Computed values

## LuH$_2$O$_2$Cl (P2$_1$/m, no. 11)
MACE-MPA-0 (machine-learned potential) results
remark: without LO-TO splitting
highest phonon wavenumber at q = 0 (without LO–TO splitting): 3516 cm^-1

## Ca3Cu2O4Br2 (I4/mmm)
r²SCAN+rVV10 results
remark: without LO-TO splitting
highest phonon wavenumber at q = 0 (without LO–TO splitting): 617 cm^-1

## TeSeO (P2$_1$/m, no. 11)
r²SCAN+rVV10 results
remark: has imaginary modes; without LO-TO splitting
highest phonon wavenumber at q = 0 (without LO–TO splitting): 614 cm^-1

## CsZnAs (cesium zinc arsenide) (C2/m, no. 12)
r²SCAN+D3(BJ) results
remark: without LO-TO splitting
highest phonon wavenumber at q = 0 (without LO–TO splitting): 270 cm^-1

## In$_4$NP$_2$Sb (Pmm2, no. 25)
PET-MAD-S 1.6 (machine-learned potential) results
remark: without LO-TO splitting
highest phonon wavenumber at q = 0 (without LO–TO splitting): 403 cm^-1

## α-UOF$_4$
r2SCAN results
remark: without LO-TO splitting
highest phonon wavenumber at q = 0 (without LO–TO splitting): 916 cm^-1

## Cd$_2$ZrN$_2$ (cadmium zirconium nitride) (P$\bar{3}$m1, no. 164)
SG4 results
remark: without LO-TO splitting
highest phonon wavenumber at q = 0 (without LO–TO splitting): 569 cm^-1

## YGaAl$_2$ intermetallic (P4/mmm, no. 123)
MACE-MPA-0 (machine-learned potential) results
remark: without LO-TO splitting
highest phonon wavenumber at q = 0 (without LO–TO splitting): 264 cm^-1

## IrPtGe4 (P4/mmm)
optB88-vdW results
remark: without LO-TO splitting
highest phonon wavenumber at q = 0 (without LO–TO splitting): 221 cm^-1

## Al$_7$InN$_5$AsP$_2$ (Pm, no. 6), -2% uniaxial deformation along [010]
PET-OMAD-S (machine-learned potential) results
remark: without LO-TO splitting
highest phonon wavenumber at q = 0 (without LO–TO splitting): 741 cm^-1

## ordered Sn$_{0.5}$Ge$_{0.25}$Si$_{0.25}$ (Pmm2, no. 25)
PET-OMat-S (machine-learned potential) results
remark: without LO-TO splitting
highest phonon wavenumber at q = 0 (without LO–TO splitting): 325 cm^-1

## LaBiO4 (I41/a)
r2SCAN results
remark: without LO-TO splitting
highest phonon wavenumber at q = 0 (without LO–TO splitting): 629 cm^-1

## MnZn2CoSe4 (P-42m), +1.5% uniaxial strain along [001], other dimensions held
PBEsol results
remark: doubtful; without LO-TO splitting
highest phonon wavenumber at q = 0 (without LO–TO splitting): 270 cm^-1

## Y$_3$Sb$_5$O$_{12}$ (I$\bar{4}$3m, no. 217)
r2SCAN results
remark: without LO-TO splitting
highest phonon wavenumber at q = 0 (without LO–TO splitting): 685 cm^-1

## K2NiF4-type ZnRb$_2$F$_4$ (I4/mmm, no. 139)
PBEsol results
remark: without LO-TO splitting
highest phonon wavenumber at q = 0 (without LO–TO splitting): 367 cm^-1

## KN$_3$ (potassium nitride) (R$\bar{3}$m, no. 166)
r2SCAN results
remark: without LO-TO splitting
highest phonon wavenumber at q = 0 (without LO–TO splitting): 2144 cm^-1
expt.: KN3 (I4/mcm): highest zone-centre phonon = 2030 cm⁻¹ (powder, IR spectroscopy)

## AuCrO$_2$ (gold chromium oxide) (R$\bar{3}$m, no. 166), constrained to the AuNiO$_2$ lattice
r2SCAN results
remark: without LO-TO splitting
highest phonon wavenumber at q = 0 (without LO–TO splitting): 699 cm^-1

## Sr2Pd3O8 (C2/m)
r2SCAN results
remark: without LO-TO splitting
highest phonon wavenumber at q = 0 (without LO–TO splitting): 631 cm^-1

## PbGeO$_4$ (Pnc2, no. 30)
PET-MAD-S 1.6 (machine-learned potential) results
remark: without LO-TO splitting
highest phonon wavenumber at q = 0 (without LO–TO splitting): 722 cm^-1

## Rb$_2$PbCl$_6$ (rubidium lead chloride) (P$\bar{3}$m1, no. 164), constrained to the Cs$_2$PbCl$_6$ lattice
HISS+SOC results
remark: without LO-TO splitting
highest phonon wavenumber at q = 0 (without LO–TO splitting): 292 cm^-1

## hexagonal CuS
r²SCAN+D3 results
remark: without LO-TO splitting
highest phonon wavenumber at q = 0 (without LO–TO splitting): 461 cm^-1
expt.: CuS (P63/mmc): highest zone-centre phonon = 475 cm⁻¹ (film, Raman spectroscopy)

## wurtzite AlN
PBEsol results
remark: without LO-TO splitting
highest phonon wavenumber at q = 0 (without LO–TO splitting): 712 cm^-1
expt.: AlN (F-43m): highest zone-centre phonon = 646 cm⁻¹ (film, infrared spectroscopic ellipsometry)

## Pt$_2$Se$_2$ClF$_3$ (P1, no. 1)
rVV10 results
remark: without LO-TO splitting
highest phonon wavenumber at q = 0 (without LO–TO splitting): 404 cm^-1

## As$_2$S$_2$Te (R3m, no. 160), constrained to the Sb$_2$S$_2$Te lattice
r²SCAN+rVV10 results
remark: without LO-TO splitting
highest phonon wavenumber at q = 0 (without LO–TO splitting): 242 cm^-1

## CoCu3Ni4 (P4/mmm)
EAM (force field) results
remark: without LO-TO splitting
highest phonon wavenumber at q = 0 (without LO–TO splitting): 308 cm^-1

## RbKLiP (rubidium potassium lithium phosphide) (P6$_3$mc, no. 186)
PET-OMat-S (machine-learned potential) results
remark: without LO-TO splitting
highest phonon wavenumber at q = 0 (without LO–TO splitting): 294 cm^-1

## ZnAg$_2$Br$_2$I$_2$ (P1, no. 1)
GFN1-xTB (tight binding) results
remark: without LO-TO splitting
highest phonon wavenumber at q = 0 (without LO–TO splitting): 177 cm^-1

## Sc$_2$YAlO$_6$ (scandium yttrium aluminum oxide) (R$\bar{3}$, no. 148)
PBEsol results
remark: without LO-TO splitting
highest phonon wavenumber at q = 0 (without LO–TO splitting): 649 cm^-1

## V$_2$TiCN$_2$ (I4mm, no. 107)
PET-OMAD-S (machine-learned potential) results
remark: without LO-TO splitting
highest phonon wavenumber at q = 0 (without LO–TO splitting): 712 cm^-1

## MgScCu$_2$ intermetallic (P6$_3$/mmc, no. 194)
PET-OMat-S (machine-learned potential) results
remark: without LO-TO splitting
highest phonon wavenumber at q = 0 (without LO–TO splitting): 295 cm^-1

## Ba$_4$Bi$_3$InO$_{12}$ (barium bismuth indium oxide) (Im$\bar{3}$m, no. 229)
r2SCAN results
remark: has imaginary modes; without LO-TO splitting
highest phonon wavenumber at q = 0 (without LO–TO splitting): 640 cm^-1

## LaMn2Ga2 (I4/mmm)
HSE06 results
remark: not the ground state; without LO-TO splitting
highest phonon wavenumber at q = 0 (without LO–TO splitting): 205 cm^-1